Computed values

According to DFT (r2SCAN), Hf3ZrTiZn4 (I4mm) (no spin) has a theoretical band gap of 0.00 eV.
According to DFT (PBE), trigonal GaYN2 (P3m1, trigonal) (under biaxial strain of -1% in the (0001) plane) has a mean electron mass of 0.14 electron masses.
At the r²SCAN+rVV10 level, rhombohedral VNaF6 (R-3, rhombohedral) shows a volume of 11.8 Å³ per atom.
According to r²SCAN+rVV10, cubic VNiCs2I6 (Fm-3m, cubic) has a net moment of 0.50 μB per atom.
At the DFT (r2SCAN) level, Sc3Rh3Sn2 (P63/mcm) (no spin) shows a density of 7.47 g/cm³, a cohesive energy of 5.08 eV/atom and a states at Fermi level of 0.601 per eV per atom.
According to phonons alone in r²SCAN, at 300 K, hexagonal Al6Fe2NaSi3 (P6/mmm, hexagonal) has a mean free path of electrons at 300 K of 13.9 nm.
At the r²SCAN+rVV10 level, trigonal Pb2S (P-3m1, trigonal) shows a density of 9.14 g/cm³, an energy above competing phases of 219 meV/atom, a cohesive energy of 3.32 eV/atom and a states at Fermi level of 0.51 per eV per atom.
According to r²SCAN+U, monoclinic TaCoO4 (P2/c, monoclinic) has an energy of formation of -2.31 eV per atom.
According to DFT (PBEsol), cubic PtRhMg2 (Fm-3m, cubic) has a bulk modulus of 134 GPa.
At the hybrid DFT (HSE06) level, SrYAgS3 (C2/m) shows a theoretical least direct gap of 1.83 eV.
At the DFT (PBE) level, hexagonal V3Ta2Si(10-10) surface (P6_3/mmc, hexagonal) (8.6 Å thick film) shows a density of states within about 0.2 eV of the Fermi level of 1.196 states/eV per atom.
At the hybrid DFT (HSE06) level, BiNbO4 (P2/c) shows a theoretical band gap of 3.32 eV. When BiNbO4 (phase not stated) is measured, the band gap is 2.6 eV.
At the DFT (r2SCAN) level, tetragonal Sc2FeTe2 (I-42d, tetragonal) shows a volume of 21.9 Å³ per atom.
At the r²SCAN+D4 level, orthorhombic PtSeS (P2_12_12_1, orthorhombic) shows a volume of 21.7 Å³ per atom.
According to DFT (PBE), ullmannite-type PdSbTe has a volume of 24.4 Å³ per atom. In the lab, it shows a volume of 23.27 Å³/atom (diffraction).
At the hybrid DFT (HSE06) level, orthorhombic Li6BBiN2 (Cmmm, orthorhombic) shows a theoretical least direct gap of 1.66 eV.